How well do first-principles methods describe α-Ti?

C33
- calculated, BLYP: 172 GPa
- calculated, rVV10: 193 GPa
- calculated, HSEsol: 233 GPa
- calculated, revTPSS: 206 GPa
- calculated, DFT (r2SCAN): 197.9 GPa
- calculated, EAM (force field): 202.3 GPa
- calculated, vdW-DF3-opt2: 194 GPa
- calculated, optB86b-vdW: 194 GPa
- calculated, DFT-PBE: 189.5 GPa
- calculated, DFT (LDA): 205 GPa
- calculated, hybrid DFT (HSE06): 229 GPa
- calculated, DFT-PBEsol: 199.3 GPa
- calculated, PBE0: 256 GPa
- calculated, revPBE+D3: 214 GPa
- experiment: 189.4 GPa (hcp, single crystal, 73 K)
- experiment: 180.7 GPa (α, hexagonal close-packed, single crystal, 298 K, adiabatic)
- experiment: 181 GPa (hcp)
- experiment: 180 GPa (hexagonal, single crystal)

C66
- calculated, OFR2: 55.4 GPa
- calculated, revPBE+D3: 53 GPa
- calculated, hybrid DFT (HSE06): 70.5 GPa
- calculated, LAK: 52.1 GPa
- calculated, r²SCAN0: 82.4 GPa
- calculated, r²SCANh: 64.3 GPa
- calculated, HSE06+D3: 76.5 GPa
- calculated, revTPSS: 52.5 GPa
- calculated, PBE0: 82.7 GPa
- calculated, DFT-PBEsol: 47.8 GPa
- calculated, DFT-PBE: 47.7 GPa
- calculated, DFT (LDA): 47.3 GPa
- calculated, DFT (r2SCAN): 51.4 GPa
- calculated, optB86b-vdW: 48.7 GPa
- experiment: 35.2 GPa (single crystal)
- experiment: 35 GPa (hcp)

C11
- calculated, revPBE: 172 GPa
- calculated, EAM (force field): 149.5 GPa
- calculated, hybrid DFT (HSE06): 225 GPa
- calculated, DFT (r2SCAN): 188.5 GPa
- calculated, RPBE: 170 GPa
- calculated, AM05: 184 GPa
- calculated, DFT-PBE: 172.1 GPa
- calculated, rev-vdW-DF2: 174.8 GPa
- calculated, optB86b-vdW: 183 GPa
- calculated, CHGNet 0.3.0 (machine-learned potential): 99.65 GPa
- calculated, DFT-PBEsol: 179.1 GPa
- calculated, DFT (LDA): 178.9 GPa
- calculated, r²SCAN+D4: 191 GPa
- calculated, PBE0: 242 GPa
- experiment: 162 GPa (hcp alpha, single crystal, ultrasonic)

Band gap
- calculated, DFT (r2SCAN): 0.00 eV
- calculated, rSCAN: 0.00 eV
- calculated, DFT (LDA): 0.00 eV
- calculated, optB88-vdW: 0.00 eV
- calculated, PBE+SOC: 0.00 eV
- calculated, SCAN: 0.00 eV
- calculated, optB86b-vdW: 0.00 eV
- calculated, DFT-PBE: 0.00 eV
- calculated, DFT-PBEsol: 0.00 eV
- calculated, MS1: 0.00 eV
- calculated, PBEsol+DMFT: 0.00 eV
- calculated, PBE+rVV10L: 0.00 eV
- calculated, hybrid DFT (HSE06): 0.00 eV
- calculated, WC+SOC: 0.00 eV
- experiment: 0 eV (a metal, no gap)

Debye temperature
- calculated, HSEsol: 509 K
- calculated, r²SCAN+rVV10: 441 K
- calculated, spline MEAM (force field): 416.6 K
- calculated, DFT (LDA): 394 K
- calculated, revTPSS: 433 K
- calculated, B3LYP: 501 K
- calculated, RPBE: 418 K
- calculated, optB86b-vdW: 411 K
- calculated, DFT (r2SCAN): 435.7 K
- calculated, PBE0: 547 K
- calculated, PBE+D3: 420 K
- calculated, DFT-PBEsol: 401.8 K
- calculated, PET-OMat-S (machine-learned potential): 463.9 K
- calculated, DFT-PBE: 404.7 K
- experiment: 420 K (hcp, determined near 4 K)
- experiment: 430 K (hcp)
- experiment: 426 K (α, hcp)

Heat capacity at 300 K
- calculated, PET-OMAD-S (machine-learned potential): 23.33 J/(K mol Ti)
- calculated, DFT-PBEsol: 24.31 J/(K mol Ti)
- calculated, r²SCAN, quasi-harmonic to first order, at constant pressure, with the electrons' part, if any: 24.1 J/(K mol Ti)
- calculated, DFT (r2SCAN): 24.1 J/(K mol Ti)
- experiment: 25 J/(mol K) (heat capacity, hcp, 300 K)

Lattice constant c
- calculated, DFT-PBE: 4.65 Å
- calculated, vdW-DF2: 4.704 Å
- calculated, HSE06+D3: 4.531 Å
- calculated, AM05: 4.594 Å
- calculated, DFT-PBEsol: 4.586 Å
- calculated, PBE0: 4.633 Å
- calculated, hybrid DFT (HSE06): 4.632 Å
- calculated, SCAN: 4.626 Å
- calculated, r²SCAN0: 4.63 Å
- calculated, r²SCAN+D4: 4.63 Å
- calculated, B3LYP: 4.656 Å
- calculated, DFT (LDA): 4.527 Å
- calculated, r²SCAN+rVV10: 4.625 Å
- calculated, DFT (r2SCAN): 4.637 Å
- experiment: 4.7 Å (hcp (A3))
- experiment: 4.71 Å (hcp)
- experiment: 4.65 Å (α (hcp))

Poisson's ratio
- calculated, PET-OMat-S (machine-learned potential): 0.265
- calculated, r²SCAN+rVV10: 0.303
- calculated, DFT-PBE: 0.324
- calculated, hybrid DFT (HSE06): 0.259
- calculated, BEEF-vdW: 0.316
- calculated, optB88-vdW: 0.326
- calculated, PBE+D3: 0.32
- calculated, vdW-DF2: 0.321
- calculated, DFT (r2SCAN): 0.305
- calculated, spline MEAM (force field): 0.314
- calculated, vdW-DF3-opt2: 0.326
- calculated, DFT (LDA): 0.345
- calculated, revTPSS: 0.311
- calculated, PBE0: 0.232
- experiment: 0.321 (293 K)
- experiment: 0.32 (298 K)
- experiment: 0.31 (polycrystal, 298 K)

Volume
- calculated, rev-vdW-DF2: 17.04 Å³/atom
- calculated, PBE0: 17.16 Å³/atom
- calculated, DFT (r2SCAN): 17.3 Å³/atom
- calculated, PET-OMAD-S (machine-learned potential): 16.71 Å³/atom
- calculated, AM05: 16.75 Å³/atom
- calculated, RPBE: 17.88 Å³/atom
- calculated, revPBE: 17.76 Å³/atom
- calculated, hybrid DFT (HSE06): 17.19 Å³/atom
- calculated, PBEsol+SOC: 16.69 Å³/atom
- calculated, MS-PBEl: 17.42 Å³/atom
- calculated, r²SCAN+D3(BJ)-ATM: 17.06 Å³/atom
- calculated, revPBE+D3: 16.07 Å³/atom
- calculated, optB88-vdW: 17.05 Å³/atom
- calculated, TM: 17.14 Å³/atom
- experiment: 17.64 Å³/atom (diffraction)
- experiment: 17.66 Å³/atom (diffraction)

Mean speed of sound
- calculated, DFT (r2SCAN): 3.82 km/s
- experiment: 3.499 km/s (Debye average of CRC Handbook measured speeds)